Y3IrIn (space group Fmmm)
functional: r²SCAN
average volume per atom: 26 Å³ per atom

RbH2SI (space group Pmma)
functional: HSE06
average volume per atom: 34 Å³ per atom

PbCdSn2Se4 (space group P2/m)
functional: r²SCAN
average volume per atom: 27 Å³ per atom

Ba3Pt4Zn2In2 (space group P-3m1)
functional: r²SCAN
average volume per atom: 26 Å³ per atom

SrIrNi (space group Imma)
functional: HISS
average volume per atom: 18 Å³ per atom

HfVInN (space group P-3m1)
functional: PBEsol
average volume per atom: 15 Å³ per atom

Sc4CSb2 (space group I4/mmm)
functional: PBEsol
average volume per atom: 20 Å³ per atom

CsRbCaThSe4 (space group P2/m)
functional: PBEsol
average volume per atom: 33 Å³ per atom

SrBi2O4 (space group C2/m), +2% uniaxial strain along [001]
functional: r2SCAN+rVV10
average volume per atom: 18 Å³ per atom

TiCoNiCu (space group Pmmm)
functional: r²SCAN
average volume per atom: 12 Å³ per atom

AuCuO2 (space group R-3m)
functional: HSE06
average volume per atom: 14 Å³ per atom

Ac5Ge8 (space group Ama2)
functional: HSE06
average volume per atom: 28 Å³ per atom

AgV6O15 (space group P-1)
functional: r2SCAN+U
average volume per atom: 12 Å³ per atom

La2Cu3Si (space group Pmm2)
functional: N12
average volume per atom: 21 Å³ per atom

Ca2Zn2In (space group Cmmm)
functional: r²SCAN
average volume per atom: 24 Å³ per atom

Zr2TiIr3BiSb2 (space group I-4m2)
functional: r²SCAN
average volume per atom: 21 Å³ per atom

CrThN2 (space group P4/mmm)
functional: r²SCAN
average volume per atom: 13 Å³ per atom

Y17Zr2N21 (space group Pmmm)
functional: r²SCAN
average volume per atom: 15 Å³ per atom

MoSi2P4 (space group R3m)
functional: r²SCAN
average volume per atom: 19 Å³ per atom

La3Ni13B2 (space group P6/mmm)
functional: r²SCAN
average volume per atom: 13 Å³ per atom

o-SiP
functional: RPBE
remark: it relaxed far from the starting structure
average volume per atom: 28 Å³ per atom
expt.: volume 20.64 Å³/atom (293 K, diffraction)

GdPuCl6 (space group C2)
functional: r2SCAN+rVV10
average volume per atom: 31 Å³ per atom

Ti2C (space group R-3m)
functional: PBEsol
average volume per atom: 13 Å³ per atom

Pd8Pt2Sb (space group C2/m)
functional: r²SCAN
average volume per atom: 15 Å³ per atom